{"compound": "tristrontium aluminate", "space_group": "#139", "method": "r2SCAN meta-GGA", "high-frequency relative permittivity": 3.41, "ionic contribution to the dielectric constant": 8.86, "refr. index": 1.85, "birefringence": 0.014, "optical reflectivity at photon energies below E_g": 0.088, "electronic polarizability volume [Å³ per formula unit]": 15.1, "observed": "Sr3Al2O6 (phase not stated): refractive index 1.728 (at 589 nm)"}
{"compound": "Pt2RhS4", "space_group": "Imma", "method": "r2SCAN meta-GGA", "ΔH_f [eV per atom]": -0.5}
{"compound": "glassy Hf0.52Ti0.48O2", "method": "r2SCAN+rVV10", "remark": "a learned potential made the glass", "density [g cm⁻³]": 7.00}
{"compound": "ZrCr3Ge2", "space_group": "#194", "method": "r2SCAN meta-GGA", "mean atomic volume [Å^3/atom]": 16}
{"compound": "VMn11Ga2Al2", "space_group": "R-3m", "method": "r2SCAN meta-GGA", "bulk modulus B_0 [GPa]": 94}
{"compound": "Sr4GeSiB4O14", "space_group": "#81", "method": "r2SCAN meta-GGA", "bulk modulus B_0 [GPa]": 139}
{"compound": "SrCaNd2Co4", "space_group": "P3m1", "method": "r2SCAN meta-GGA", "bulk modulus B_0 [GPa]": 40}
{"compound": "Sr2Pt3ZnSi4", "space_group": "#115", "method": "the bands' velocities (r2SCAN, with PBEsol's spin-orbit correction)", "plasma energy ħω_p calculated with r2SCAN, including any SOC shift [eV]": 4.74}
{"compound": "Ta2Si", "space_group": "I4/mcm", "method": "r2SCAN meta-GGA", "Ta-5d N(E_F) per eV per Ta atom": 0.60, "Si-3p N(E_F) per eV per Si atom": 0.053}
{"compound": "Cd2SnPbGe2P2As2", "space_group": "#1", "system": "+1.6% biaxial strain in the (100) plane", "method": "MACE-MPA-0 (machine-learned potential)", "lowest zone-center optical phonon frequency (negative if imaginary) [cm-1]": 28.23}
{"compound": "BaCuAl", "space_group": "#198", "method": "r2SCAN meta-GGA", "volume-normalised absorption cross-section of a small spherical particle in water over 400–700 nm [μm²/μm³]": 22, "volume-normalised absorption cross-section of a small spherical particle in water over 700–1350 nm [μm²/μm³]": 4.1}
{"compound": "AgVF6", "space_group": "#132", "method": "r2SCAN meta-GGA", "splitting of the top two valence bands [eV]": 0.07}
{"compound": "La2SbTe3", "space_group": "#129", "system": "Te-site P (PTe) (site 1 of 3), 16.7% P", "method": "DFT (PBEsol)", "DOS near E_F (about ±0.4 eV) [states/eV per atom]": 0.229}
{"compound": "AgIn2PSe2", "space_group": "#119", "system": "P-site C (CP)", "method": "r2SCAN+rVV10 with HSE06 band edges", "(-1/0) charge transition level above the VBM [eV]": 0.06, "(-1/0) charge transition level below the CBM [eV]": 0.79}
{"compound": "Bi3AsS6", "space_group": "P21/m", "system": "electrons", "method": "HSE06+SOC", "highest power factor normalised by the relaxation time at 300 K [×10¹⁰ W/(m K² s)]": 5.7, "highest power factor normalised by the relaxation time at 600 K [×10¹⁰ W/(m K² s)]": 11, "highest power factor normalised by the relaxation time at 900 K [×10¹⁰ W/(m K² s)]": 14}
{"compound": "Na2LaScTe4", "space_group": "#10", "system": "on the lattice of Na2YScTe4", "method": "r2SCAN meta-GGA", "calculated lowest direct bandgap [eV]": 1.147}
{"compound": "PtAg", "space_group": "#166", "system": "at 5 GPa", "method": "PET-MAD-S 1.6 (machine-learned potential)", "mean atomic volume [Å^3/atom]": 16}
{"compound": "Pb4CdSTe4", "space_group": "R-3m", "system": "+0.8% biaxial strain in the (0001) plane", "method": "HSE06 hybrid DFT", "lowest zone-center optical phonon frequency (negative if imaginary) [cm-1]": 11.83}
{"compound": "YZn(PO4)(SO4)", "space_group": "#119", "method": "a hybrid's calculation of manganese's light (HSE06 ΔSCF on r2SCAN+U's structure, scaled to measurement)", "Mn²⁺ emission energy [eV]": 2.45}
{"compound": "VCr2Ge", "space_group": "#225", "method": "r2SCAN meta-GGA", "bulk modulus B_0 [GPa]": 166}
{"compound": "NaVO2F2", "space_group": "P21", "system": "F on O's site, site 2a at 0.41 0.51 0.86", "method": "r2SCAN with HSE06 band edges", "remark": "further charges may be stable; Its formation energy is below zero at every Fermi level, so either the crystal takes up this defect in bulk, or a competing phase that would limit it isn't listed", "ZPL for capture of a valence-band hole (initial charge state 0) [eV]": 2.61, "reorganisation energy λ for hole capture by a centre of charge 0 [eV]": 1.12, "avg. phonon energy (h⁺ capture at q = 0) [meV]": 73, "lower bound on the Huang–Rhys factor S for hole capture in charge state 0": 15.4, "classical activation energy for non-radiative capture of a hole by the defect with charge 0 [eV]": 0.49, "luminescence band maximum for radiative capture of a hole by the defect with charge 0 [eV]": 1.48}
{"compound": "Zn2SeTe", "space_group": "#156", "method": "HSE06 hybrid DFT", "calculated largest spacing between adjacent energy levels near the Fermi level [eV]": 1.428, "calculated energy gap between occupied and unoccupied states [eV]": 1.428, "observed": "ZnSe0.5Te0.5 (alloy, F-43m): band gap 2.3 eV"}
{"compound": "CsV3O6(TeO3)2", "space_group": "#173", "method": "r2SCAN meta-GGA", "electric field gradient V_zz at Cs [×10²¹ V/m²]": -0.138, "electric field gradient asymmetry η at the cesium nucleus": 0.00, "magnitude of the Cs quadrupole coupling constant [MHz]": 0.011, "highest NQR transition frequency for Cs [MHz]": 0.002, "electric field gradient V_zz at V [×10²¹ V/m²]": -5.53, "electric field gradient asymmetry η at the vanadium nucleus": 0.57}
{"compound": "silicon(IV) selenide", "space_group": "#140", "method": "r2SCAN+rVV10", "energy above the ground-state hull [meV atom⁻¹]": 30, "cohesive energy (E_coh) [eV per atom]": 3.88, "density [g cm⁻³]": 3.42, "observed": "SiSe2 (phase not stated): cohesive energy 3.61 eV per atom (heats of formation), density 3.665 g/cm³"}
{"compound": "ScMnGa2", "space_group": "#63", "method": "r2SCAN meta-GGA", "imaginary part of the interband dielectric function at 3 eV": 13, "imaginary part of the interband dielectric function at 5 eV": 10}
{"compound": "LiEu2Al(CN2)4", "space_group": "#15", "method": "r2SCAN meta-GGA", "hole effective density of states (Nv) at 300 K [per cm³]": 2.3e+21, "splitting between the top valence band and the next same-spin band [eV]": 0.00}
{"compound": "F-43m ZnTe(110) on Pnma SrZnO2(001)", "method": "r2SCAN+rVV10", "interface separation energy [J m⁻²]": 1.17, "shortest film–substrate distance [Å]": 1.96, "interfacial dipole [eV]": 1.25}
{"compound": "Ti5Fe2GeC5", "space_group": "#123", "method": "r2SCAN meta-GGA", "highest magnetic moment on any atom [Bohr magnetons]": 2.13, "magnetization [T]": 0.00, "absolute value of the spin polarization at E_F [%]": 0.00, "energy gain of the FM state over the most stable alternative spin configuration [meV per magnetic atom]": -94.5}
{"compound": "Rb2MnCl5Br", "space_group": "I4mm", "method": "HSE06 hybrid DFT", "maximum spin magnetic moment on a single atom [Bohr magnetons]": 3.292}
{"compound": "YAgO2", "space_group": "R-3m", "system": "(01-12) surface", "method": "r2SCAN meta-GGA", "VBM depth below vacuum [eV]": 5.2}
{"compound": "PtMn", "space_group": "#123", "system": "+0.8% uniaxial strain along [001]", "method": "LDA (VWN)", "magnetic moment [μB/atom]": 0.0}
{"compound": "La0.6Hf0.4O1.7/InAlAs2 insulator-semiconductor interface", "method": "dielectric-dependent PBE0", "remark": "a learned potential made the glass; this method failed its lab check", "calculated insulator band gap [eV]": 5.669}